Calculated properties

1. stishovite (silicon dioxide), strained +1.2% in shear between [100] and [001]: GW (G₀W₀@PBE) calculated smallest valence-to-conduction band gap at the same k-point 8.524 eV; vs experimental value: unstrained SiO2 (P42/mnm): optical gap 8.75 eV (single crystal, 290 K, optical absorption threshold)
2. cubic barium tin oxide, at 20 gigapascals: GW (G₀W₀@PBE) calculated smallest valence-to-conduction band gap at the same k-point 4.325 eV; vs experimental value: BaSnO3 (Pm-3m) at ambient pressure: smallest direct gap 3.5 eV (single crystal, onset of direct absorption, approximate, ellipsometry)
3. potassium beryllium arsenide (K4BeAs2) (R-3m), lattice fixed to that of K4BeP2: DFT (LDA) calculated smallest valence-to-conduction band gap at the same k-point 1.011 eV
4. rock-salt barium sulphide (Fm-3m): PBE0 calculated smallest valence-to-conduction band gap at the same k-point 3.903 eV; vs experimental value: smallest direct gap 3.94 eV (NaCl structure, 2 K, at X)
5. antifluorite lithium selenide (Fm-3m): DFT (PBEsol) calculated smallest valence-to-conduction band gap at the same k-point 3.368 eV
6. ordered Ge0.5Si0.5C (P-6m2), ε_[0001] = -1%, uniaxial: PBE+D3(BJ) calculated smallest valence-to-conduction band gap at the same k-point 1.513 eV
7. cubic perovskite lithium barium fluoride: PBE0@PBE calculated smallest valence-to-conduction band gap at the same k-point 9.684 eV; vs experimental value: band gap 9.8 eV
8. HfSSe (P3m1), strained +1.5% in shear between [1-100] and [11-20]: GW (G₀W₀@PBE) calculated smallest valence-to-conduction band gap at the same k-point 2.319 eV
9. tetragonal barium peroxide (I4/mmm), ε_biax = -1.2% in the (001) plane: DFT (r2SCAN) calculated smallest valence-to-conduction band gap at the same k-point 2.812 eV
10. beryllium zinc sulfide (BeZn2S3) (P3m1), (11-20) face, d_slab = 3.7 Å: DFT (PBEsol) calculated smallest valence-to-conduction band gap at the same k-point 3.389 eV
11. ordered AlP0.5As0.5 (R3m): PBE0 calculated smallest valence-to-conduction band gap at the same k-point 3.634 eV
12. barium strontium tin oxide (BaSr2Sn3O6) (C2), lattice fixed to that of BaSr2Co3O6: hybrid DFT (HSE06) (remark: doubtful: the gap is so narrow that the bands may be crossed or inverted) calculated smallest valence-to-conduction band gap at the same k-point 0.021 eV